First-principles data

potassium bicarbonate (P21/c) was studied in DD-r²SCANH, where its computed bandgap energy equals 10.15 eV. Within r²SCAN+U, TcFe2MnO6 (Pc) is found to have a density ρ of 5.53 g cm⁻³ and an energy relative to competing phases of 63 meV/atom. Within PBEsol+DMFT at 600 K with a fixed double counting, paramagnetic, FeNi2Se4 (Fd-3m) (double counting: fixed, kelvin: 600) is found to have a DMFT bandgap Eg in the PM phase of 0.0 eV, a m*/m_band (DMFT) of 2.8, a DMFT Sommerfeld coefficient Cel/T per formula unit of 32.2 mJ/(mol K²), a DMFT long-time local moment along one axis in the paramagnetic state, maximum over sites of 2.1 μB and a largest instantaneous local magnetic moment along one axis from DMFT of 2.62 μB. Experimentally, FeNi2Se4 (C2/m) has a band gap of 0 eV (metallic, no gap). SnMo4 (P4/nmm) was studied in r2SCAN, where its computed bandgap energy equals 0.00 eV. Within r²SCAN+U, CrAuF6 (P-1) is found to have an atomic volume of 13.2 Å^3/atom. NbTa3C4 (Pm-3m) was studied in PBEsol (remark: without LO-TO splitting), where its ω_max(Γ) equals 619 cm-1. Na5InO4 (Pmmn) was studied in r2SCAN, where its r2SCAN-calculated ε_inf equals 2.92. Within PBE+D3(BJ), antifluorite potassium selenide (Fm-3m) (on the lattice of K2S) (remark: doubtful) is found to have a harmonic mean of the directional hole effective masses of 2.564 m_0. The (010) surface of MgSiP2 (Pna21) (8.1 Å film) was studied in PBEsol, where its surface ionization potential (IP) equals 5.61 eV. Mn3Tl4Se5 (Cm) was studied in r²SCAN+rVV10, where its energy relative to competing phases equals 28 meV/atom and its N(EF) equals 0.00 per eV per atom. YRbS2 (R-3m) was studied in r2SCAN, where its density ρ equals 3.61 g cm⁻³, its energy relative to competing phases equals -200 meV/atom and its crystal binding energy relative to isolated atoms equals 4.85 eV/atom. A sheet of InTe (P63/mmc) (1 layer) was studied in PBE+D3(BJ), where its cleavage energy equals 0.30 J/m2. Pb2Ge2Se3Te3 (Cm) was studied in optB88-vdW (remark: doubtful: it includes the strain energy of another functional's geometry), where its formation energy equals -0.12 eV/atom. Nb3CaBa2O9 (P-3m1) was studied in r2SCAN, where its net magnetic moment μ equals 0.00 μB/atom. Within r2SCAN, Nb2RbCsCl6 (Fm-3m) is found to have a maximum on-site magnetic moment of 1.80 μB, a μ_0M_s of 0.00 T and a magnetic energy difference ΔE = E_other − EFM (lowest-energy other order) of -206 meV per magnetic atom. Pd3Fe (P63/mmc) was studied in r2SCAN, where its formation energy equals -0.15 eV/atom. As measured, Pd3Fe (Pm-3m) has a formation enthalpy of -63.99 kJ/mol, or -0.1658 eV/atom (high-temperature direct synthesis calorimetry). Sn2Ni2Ac (P21/m) (no spin) was studied in r2SCAN, where its shear modulus equals 30.3 GPa and its E-modulus equals 82 GPa. Within HSE06+D3, alpha-titanium nitride bromide (Pmmn) is found to have an atomic volume of 17.5 Å^3/atom. As measured, TiNBr (Pmmn) has a volume of 18.26 Å³/atom (diffraction). tantalum pentoxide (C2) was studied in HSE06, where its computed smallest direct gap equals 4.31 eV. Experimentally, Ta2O5 (Amm2) has a band gap of 4.0 eV (powder, diffuse reflectance). Within HSE06, Cs2Po (Pnma) is found to have a computed smallest direct gap of 2.02 eV. Within PBE, Co6ZrGe6 (P6/mmm) is found to have a density ρ of 8.47 g cm⁻³, an energy relative to competing phases of 16 meV/atom, a crystal binding energy relative to isolated atoms of 4.84 eV/atom and a N(EF) of 0.56 per eV per atom. In experiments on it, the density is 8.45 g/cm³. Al3HfB8 (P6/mmm) was studied in PBEsol, where its atomic volume equals 8.8 Å^3/atom. In2TeSe2 (R-3m) was studied in r²SCAN+rVV10, where its density ρ equals 6.31 g cm⁻³, its energy relative to competing phases equals 46 meV/atom, its crystal binding energy relative to isolated atoms equals 3.18 eV/atom and its N(EF) equals 0.17 per eV per atom. Bi substituting for Te (site 2 of 2) in Pb8SSe3Te4 (C2/m) (25% Bi) was studied in PBEsol, where its computed HOMO-LUMO gap equals 0.000 eV. Mn2O4H (P21) was studied in r²SCAN+U+rVV10, where its maximum on-site magnetic moment equals 3.18 μB, its μ_0M_s equals 1.34 T, its abs((N_↑ − N_↓)/(N_↑ + N_↓)) at EF equals 100 % and its magnetic energy difference ΔE = E_other − EFM (lowest-energy other order) equals 43 meV per magnetic atom. plutonium tetrafluoride (Ccc2) was studied in r2SCAN, where its formation energy equals -3.90 eV/atom. Measurements on PuF4 (C2/c) find a formation enthalpy of -424 kcal/mol (298 K). Within PBE, BaMnFe2O6 (C2/m) is found to have a density ρ of 4.66 g cm⁻³, an energy relative to competing phases of 91 meV/atom and a crystal binding energy relative to isolated atoms of 5.15 eV/atom. Within r²SCAN+U, CoTeO4 (I41md) is found to have a density ρ of 6.22 g cm⁻³, an energy relative to competing phases of 40 meV/atom and a N(EF) of 0.06 per eV per atom. defect pyrochlore sodium tantalate was studied in HSE06, where its computed smallest direct gap equals 4.62 eV. As measured, NaTaO3 (perovskite, Pnma) has a band gap of 4.0 eV (powder, solid-state synthesis at 850 °C). Within PBEsol, Pd2TeSe (P-6m2) is found to have a formation energy of -0.33 eV/atom. Within optB86b-vdW, the (001) facet of epsilon-FeSi-type nickel monosilicide (6.8 Å film) (remark: doubtful: it includes the strain energy of another functional's geometry) is found to have a surface energy per unit area of 1.18 J/m2. zirconium dodecaboride (Fm-3m) was studied in r²SCAN, from the Fermi surface, where its mean plasma frequency equals 6.67 eV. Experiment gives it a plasma energy of 5.5 eV (25 K, fit to reflectivity and ellipsometry).